DFT results

ScIn5GaAl5TeS17 (space group P1, #1) by HSE06 hybrid DFT -> calculated least direct gap 2.40 eV, calculated band gap with spin-orbit coupling 2.31 eV, density 3.33 g/cm³, energy above competing phases 43 meV/atom
Mn2TeO6 (space group Pbcm, #57) by HSE06 hybrid DFT -> calculated least direct gap 1.95 eV, calculated band gap with spin-orbit coupling 1.66 eV
zirconium nickel tin half-Heusler by HSE06, corrected for spin-orbit coupling -> calculated least direct gap 1.08 eV; vs lab value: smallest direct gap 1.0 eV (half-Heusler, single crystal, optical reflectivity with Kramers-Kronig analysis)
NdTbCu2O2Te2 (space group P4mm, #99) by HSE06 hybrid DFT (remark: 4f levels left out) -> calculated least direct gap 2.52 eV, calculated band gap with spin-orbit coupling 1.88 eV, calculated least direct gap with spin-orbit coupling 2.33 eV
NaVH3BP2O10 (space group C2/c, #15) by HSE06 hybrid DFT -> calculated least direct gap 3.51 eV
LaMnThOsO7 (space group Imm2) by r²SCAN+U -> calculated least direct gap 1.20 eV
Li4InBr5 (space group P3m1, #156) by HSE06 hybrid DFT -> calculated least direct gap 2.41 eV, calculated band gap with spin-orbit coupling 2.08 eV
C12H16I3KMnO15 (space group P1, #1) by r²SCAN+U+rVV10 -> calculated least direct gap 2.09 eV, calculated band gap with spin-orbit coupling 1.88 eV
lithium hafnium chloride (space group P-31c, #163) by HSE06 hybrid DFT -> calculated least direct gap 5.58 eV, calculated band gap with spin-orbit coupling 5.37 eV, calculated least direct gap with spin-orbit coupling 5.51 eV
LaAlUO6 (space group P-31c) by HSE06 hybrid DFT -> calculated least direct gap 3.74 eV, calculated band gap with spin-orbit coupling 3.54 eV, calculated least direct gap with spin-orbit coupling 3.56 eV
ordered MgSe0.5S0.5 (space group P3m1, #156) by HSE06 hybrid DFT -> calculated least direct gap 3.86 eV, calculated band gap with spin-orbit coupling 3.73 eV, calculated least direct gap with spin-orbit coupling 3.73 eV
monoclinic barium disilicate by HSE06 hybrid DFT -> calculated least direct gap 6.57 eV, calculated band gap with spin-orbit coupling 6.57 eV
TlCeCoF6 (space group P-31c, #163) by r²SCAN+U -> calculated least direct gap 2.28 eV, calculated band gap with spin-orbit coupling 2.09 eV
thorium disulfide (space group P-3m1, #164) by HSE06+D3 -> calculated least direct gap 3.73 eV, density 5.84 g/cm³, energy above competing phases 281 meV/atom; vs lab value: ThS2 (Pnma): density 7.3 g/cm³ (pycnometry)
Cd3AsCl3 (space group Pm) by HSE06 hybrid DFT -> calculated least direct gap 1.73 eV, calculated band gap with spin-orbit coupling 1.72 eV
SrRh2O4 (space group Pnma, #62) by HSE06 hybrid DFT -> calculated least direct gap 2.48 eV